DFT results

C(0001) [P6<sub>3</sub>/mmc]/NbP(001) [I4<sub>1</sub>md] was studied in r2SCAN+rVV10, where its closest atomic contact across the interface equals 2.34 Å.
Within HSE06 + spin-orbit coupling, electrons in K5CuSb2 (space group R-3m) is found to have a thermoelectric power (TEP) at 600 K with doping of 1e+18 per cubic centimetre of -384 μV K⁻¹, a thermoelectric power (TEP) at 600 K with doping of 1e+19 per cubic centimetre of -199 μV K⁻¹ and a thermoelectric power (TEP) at 600 K with doping of 1e+20 per cubic centimetre of -100 μV K⁻¹.
YSc<sub>3</sub>Cu<sub>8</sub> (space group P3m1) was studied in DFT (r2SCAN), where its atomic volume equals 15.2 Å^3/atom.
Within r2SCAN+rVV10, α-triniobium octabromide (remark: without LO-TO splitting) is found to have a highest Γ-point phonon frequency of 308 cm^-1. In experiments on Nb3Br8 (R-3m), the highest zone-centre phonon is 310 cm⁻¹ (300 K, polarized Raman scattering).
nickel monoaluminide (space group Pmmn) was studied in DFT (r2SCAN), where its L* value equals 71, its CIELAB a* equals -2, its CIELAB yellow-blue coordinate b* equals 1 and its chroma (C*<sub>ab</sub>) equals 2.
HfSiC<sub>2</sub> (space group P6<sub>3</sub>mc) was studied in GLLB-SC, where its effective mass of electrons equals 0.42 m_e.
NpMn<sub>2</sub> (space group Fd-3m) was studied in DFT (r2SCAN), where its net magnetic moment μ equals 0.62 μ_B/atom. In the lab, it shows a saturation moment per atom of 0.133 μB (Laves phase, polycrystal, 5 K, extrapolated to saturation).
Nb<sub>3</sub>GeC (space group Cmcm) was studied in DFT (r2SCAN), where its density equals 8.17 g/cm^3, its decomposition energy ΔE<sub>d</sub> (compound minus competing phases) equals -16 meV per atom, its crystal binding energy relative to isolated atoms equals 6.79 eV/atom and its Fermi-level density of states equals 0.45 per eV per atom.
Within DFT (r2SCAN), Ca2Ge (space group Pnma) (at 300 K) is found to have a lattice thermal conductivity along the a axis within a single 100 nm grain of 1.5 W m-1 K-1, a grain-interior phonon thermal conductivity parallel to b at 100 nm grain size of 1.6 W m-1 K-1 and a grain-interior phonon thermal conductivity parallel to c at 100 nm grain size of 1.4 W m-1 K-1.
BiMgF6 (space group P-31c) was studied in DFT (r2SCAN), where its hull distance equals 74 meV per atom, its crystal binding energy relative to isolated atoms equals 3.92 eV/atom, its density equals 5.17 g/cm^3 and its ΔE<sub>f</sub> with SOC equals -2.689 eV/atom.
Rb3Y3TiSe8 (space group R-3m) was studied in r2SCAN+rVV10, where its average net Bader charge per Rb atom equals 0.80 e, its average net Bader charge per Y atom equals 1.96 e, its average net Bader charge per Ti atom equals 1.80 e and its average net Bader charge per Se atom equals -1.26 e.
A (11-21) slab of HfMnGe (space group P-62m) (top layer MnGe, then Hf) was studied in DFT (r2SCAN), where its workfunction equals 4.22 eV.
MnB<sub>12</sub>H<sub>12</sub> (space group C2/m) was studied in r2SCAN+rVV10 shifted to the HSE06 gap, where its direct optical absorption onset E<sub>onset</sub> at 1 μm⁻¹ equals 5.15 eV, its computed absorption onset relative to the band gap equals 0.16 eV, its direct optical absorption onset E<sub>onset</sub> at 10 μm⁻¹ equals 5.45 eV, its α<sub>dir</sub>(589 nm) equals 0.00 per μm and its ideal PCE at 0.5 μm absorber thickness (direct transitions only) equals 0.0 %.
CdInAsS (space group R3m) was studied in HSE06 + spin-orbit coupling, where its ratio of electrical conductivity to relaxation time at 600 K without doping equals 0.0011 ×10¹⁸ per Ω m s and its ratio of electrical conductivity to relaxation time at 900 K without doping equals 0.027 ×10¹⁸ per Ω m s.
La2ScAlO6 (space group P21/c) (at 600 K) was studied in DFT (r2SCAN), where its phononic part of the thermal conductivity equals 2.7 W m-1 K-1, its lattice thermal conductivity κ<sub>pure</sub> of isotopically pure material equals 2.7 W m-1 K-1, its lattice thermal conductivity κ<sub>L</sub> for 100 nm grains equals 2.4 W m-1 K-1, its phononic thermal diffusivity equals 0.85 mm²/s, its volumetric heat capacity at constant volume equals 3.20 MJ/(m³ K) and its heat-capacity-weighted mean anharmonic linewidth relative to frequency (%) equals 5.2.
Within DFT (r2SCAN), ZrCoRhZn (space group F-43m) is found to have a Fermi-level density of states of 0.30 per eV per atom.
C<sub>18</sub>H<sub>20</sub>CoN<sub>4</sub>O<sub>6</sub> (space group P-1) was studied in r2SCAN+rVV10, where its elastic constant C<sub>24</sub> equals -2.1 GPa, its elastic constant C<sub>25</sub> equals 1.7 GPa, its elastic constant C<sub>26</sub> equals 9.9 GPa, its elastic constant C<sub>34</sub> equals -7.9 GPa, its elastic constant C<sub>35</sub> equals -3.4 GPa and its elastic constant C<sub>36</sub> equals -5.5 GPa.
Within hybrid DFT (HSE06), substitutional europium on the strontium site (EuSr) in Sr<sub>3</sub>GeO<sub>5</sub> (space group P4/ncc) (Wyck. 4c, x/a = 0.25, y/b = 0.25, z/c = -0.01) is found to have a (+/0) defect level above the top of the valence band of 2.58 eV and a (+/0) defect level below the bottom of the conduction band of 2.04 eV.
A (10-10) slab of wurtzite cadmium selenide (space group P6<sub>3</sub>mc) (14.9 Å slab) was studied in r2SCAN+D4, where its surface electron affinity (EA) equals 4.52 eV. In the lab, CdSe (wurtzite, P63mc) shows a surface electron affinity of 4.95 eV (300 K).
Free holes in strontium nitride iodide (space group R-3m) was studied in HSE06 + spin-orbit coupling (remark: The holes are so heavy that they may hop rather than move in bands, which the calculation assumes), where its thermoelectric power (TEP) at 300 K with doping of 1e+18 per cubic centimetre equals 838 μV K⁻¹, its thermoelectric power (TEP) at 300 K with doping of 1e+19 per cubic centimetre equals 640 μV K⁻¹, its thermoelectric power (TEP) at 300 K with doping of 1e+20 per cubic centimetre equals 441 μV K⁻¹ and its thermoelectric power (TEP) at 300 K with doping of 1e+21 per cubic centimetre equals 242 μV K⁻¹.
Within r2SCAN shifted to the HSE06 gap + spin-orbit coupling, AgMgIrF<sub>6</sub> (space group P-31c) is found to have a direct optical absorption onset E<sub>onset</sub> at 1 μm⁻¹ of 4.03 eV, a computed absorption onset relative to the band gap of 0.31 eV, a direct optical absorption onset E<sub>onset</sub> at 10 μm⁻¹ of 5.29 eV, an α<sub>dir</sub>(589 nm) of 0.00 per μm and an ideal PCE at 0.5 μm absorber thickness (direct transitions only) of 0.0 %.
potassium beryllium oxalate (space group Pnma) was studied in r2SCAN + spin-orbit coupling, where its energy separation of the spin-split valence bands equals 0.00 meV, its VB spin-splitting coefficient α equals 0.00 eV Å, its conduction-electron spin splitting equals 0.00 meV and its conduction-band spin-splitting coefficient α equals 0.00 eV Å.
Within DFT (r2SCAN), Hf3Nb2Ga3 (space group P63/mcm) is found to have a reflectance at 450 nm of 49 %, a reflectance at 550 nm of 55 %, a reflectance at 633 nm of 56 % and a reflectance at 650 nm of 55 %.
Within DFT (r2SCAN), VW3Mo4 (space group Pmmm) is found to have a ρ × λ (worst axis) of 8.68 ×10⁻¹⁶ Ω m².